DFT results

According to r2SCAN+SOC, hexagonal Zr6PdSe2 (10-10) [P-62m] (6.4 Å film) has a D(E) averaged from about 0.2 eV below to about 0.2 eV above EF of 1.387 states/eV per atom. According to HSE06, beta-MnS has an average linear thermal expansion coefficient at 300 K (HSE06, full QHA) of 3.6 10⁻⁶/K and an absolute ratio of negative- to positive-Grüneisen mode contributions to thermal expansion at 300 K (HSE06) of 57 %. According to r2SCAN+rVV10, Ti3MoCo2 [P4/mmm] has an average volume per atom of 13.7 Å³ per atom. At the HSE06 level, tetragonal TaPt (110) [P4/mmm] (9.9 Å film) (remark: doubtful: it includes the strain energy of another functional's geometry) shows a surface formation energy of 2.82 J m⁻². At the r2SCAN level, orthorhombic Fe2Rh3Pd2 [Cmmm] shows a minimum iron–palladium bond distance d_min of 2.63 Å, a minimum iron–rhodium bond distance d_min of 2.64 Å and a distance between nearest rhodium atoms of 2.69 Å. According to r2SCAN with spin–orbit coupling, FePd6Au [P4/mmm] has an orbital moment of Au for c-axis magnetisation of 0.016 μB and an orbital moment per Au atom (M ∥ a) of 0.009 μB. At the r2SCAN level, Cu3CrS4 [P-43m] shows an absorptive part of the interband relative permittivity at 0.5 eV of 0.28, an absorptive part of the interband relative permittivity at 0.75 eV of 3.5, an absorptive part of the interband relative permittivity at 1 eV of 4.4, an absorptive part of the interband relative permittivity at 1.25 eV of 1.5, an absorptive part of the interband relative permittivity at 1.5 eV of 1.4 and an absorptive part of the interband relative permittivity at 2 eV of 4.3. At the ωB97X level, cubic Sn3P4 [P-43m] shows a theoretical bandgap of 5.58 eV. At the r2SCAN+rVV10 level, Sr2MgBiSb [Cmc21] shows a C44 of 16.3 GPa, a C55 of 28.0 GPa and a C66 of 30.6 GPa. At the AM05 level, Sb substituting for S in AgCNS [Pnnm] (1 in 16) shows a net spin magnetic moment per cell of 1 μB and a largest local magnetic moment (spin contribution) of 0.196 μB. According to PBEsol, tetragonal Sc3ZrCu2 [P4/mmm] (-2.4% biaxial strain in the (001) plane) has a theoretical bandgap of 0.00 eV. According to LDA, willemite-II Si3N4 [I-43d] (compare: structure) has a volume in the local-density approximation of 9.42 Å³ per atom and an E_form calculated within the LDA of -1.364 eV atom⁻¹. As measured, Si3N4 (P63/m) has a volume of 10.39 Å³/atom (200 K, diffraction). As measured, Si3N4 (β, P63) has a formation enthalpy of -827.8 kJ/mol. At the r2SCAN shifted to the HSE06 gap level, Cs2RbRhF6 [Fm-3m] shows a static index of refraction (electronic only) of 1.55, an optical dielectric constant of 2.40, an index of refraction at 589 nm of 1.56, an Abbe number Vd of 69, a direct optical absorption onset E_onset at 1 μm⁻¹ of 7.84 eV and a theoretical absorption onset relative to the band gap of 3.15 eV. According to PBEsol, monoclinic B5P2AsSb2 [C2] has an E_f of 0.01 eV atom⁻¹. According to r2SCAN+rVV10, tetragonal Sn(101)/fcc Cu(111), coincidence cell 2 has a work of separation (WoS) of 2.16 J m⁻², a closest atomic contact across the interface of 2.59 Å and a contact potential of -0.769 eV. According to r2SCAN, hexagonal ScPd6Si4 [P-6m2] has a modulus of elasticity in shear of 55.4 GPa, a Young's modulus E of 150 GPa, a Poisson's ratio (μ) of 0.36, a density of 8.04 g/cm3, a hydrostatic bulk modulus of 176 GPa and a universal anisotropy of 0.50.